Simulation summary

| Compound | Space group | System | Functional | Remark | Result | measured |
|---|---|---|---|---|---|---|
| tetragonal PTO | P4mm, No. 99 | - | HSE06 | - | volume per atom 13.5 A^3/atom | volume = 12.68 Å³/atom (298 K, diffraction) |
| MnNi5Ge | P4/mmm | - | r²SCAN | - | plasma energy ħω_p 4.81 eV; r.m.s. Fermi speed 3.94 ×10⁵ m/s; electrical resistivity times electron MFP 10.5 ×10⁻¹⁶ Ω m²; lowest plasma frequency ωp 4.68 eV; ωp,max 5.06 eV; product of resistivity and electron mean free path along the most favourable axis 9.40 ×10⁻¹⁶ Ω m² | - |
| PrZnGa | P6₃/mmc, No. 194 | - | r²SCAN | - | E_f -0.61 eV atom⁻¹ | - |
| FeNiRhIr | Pmm2, No. 25 | - | r2SCAN with spin–orbit coupling | - | μ_orb of Fe (spins ∥ b) 0.057 μ_B; μ_orb of Ni (spins ∥ b) 0.049 μ_B; orbital moment μL of Fe for spins parallel to the c axis 0.074 μ_B | - |
| LiMnVF₆ | P321, No. 150 | - | r2SCAN+U | - | Li-projected ⟨ωph⟩ 356 cm^-1; Mn-projected ⟨ωph⟩ 196 cm^-1; V-projected ⟨ωph⟩ 320 cm^-1; F-projected ⟨ωph⟩ 288 cm^-1 | - |
| Tc₂Si | I4/mmm, No. 139 | - | r²SCAN | - | magnetic moment per atom 0.00 μB/atom | - |
| Ni15ZnSi4 | P4/mmm | - | r²SCAN | - | volume per atom 10.5 A^3/atom | - |
| SrCa₂Se₃ | Immm, No. 71 | - | r2SCAN+rVV10 and r2SCAN | - | wavenumber ν̃ of the most intense IR line 176 cm^-1; infrared intensity IIR of the strongest IR-active phonon 509 km/mol; sum of IR intensities 1588 km/mol; maximum polar LO phonon wavenumber 254 cm^-1 | - |
| Sr₄Hf₃SnO₁₂ | P1̄, No. 2 | - | r2SCAN shifted to the HSE06 gap | - | long-wavelength limit of the optical refractive index n∞ 1.94; optical permittivity ε_opt 3.76; refractive index n (λ = 589 nm) 1.97; birefringence in the long-wavelength limit 0.009; refractive-index anisotropy at 589 nm 0.010; V-number 45 | - |
| P6/mmm YSi2(10-10) on Pnma SrHfO3(010) | - | - | r2SCAN+rVV10 | - | shortest interatomic distance across the interface 1.78 Å; interface dipole 1.36 eV | - |
| K₃CeCl₆ | R3̄, No. 148 | - | r2SCAN+U | - | local magnetic moment on Ce 0.99 μ_B | - |
| Ba₂CaF₆ | Immm, No. 71 | Nd_Ca | r2SCAN with HSE06 band edges | further charges may be stable; 4f levels left out | (+/0) level relative to the valence band maximum 7.68 eV; (+/0) level's depth below the conduction band minimum 0.98 eV; (0/−) level relative to the valence band maximum 8.36 eV; (0/−) level's depth below the conduction band minimum 0.30 eV | - |
| PuCu₂ | Imma, No. 74 | - | r²SCAN | - | modulus of the Pu atomic spin moment with SO coupling 4.66 μ_B | - |
| FeWO₄Cl | P4/nmm, No. 129 | - | r2SCAN+U+rVV10 | - | distance to the convex hull 53 meV/atom; density ρ 4.92 g cm⁻³ | - |
| Sr₂GeO₄ (strontium orthogermanate) | I4/mmm, No. 139 | - | r²SCAN | - | average ε∞ 3.743; long-wavelength index of refraction (isotropic average) 1.935; birefringence n∥ − n⊥ relative to the optic axis -0.005 | - |
| stannite-type silver zinc tin sulfide | - | Ag_Zn | r2SCAN with HSE06 band edges | further charges may be stable | unpaired-spin count for q = 0 1; unpaired-spin count for q = -1 0.00 | - |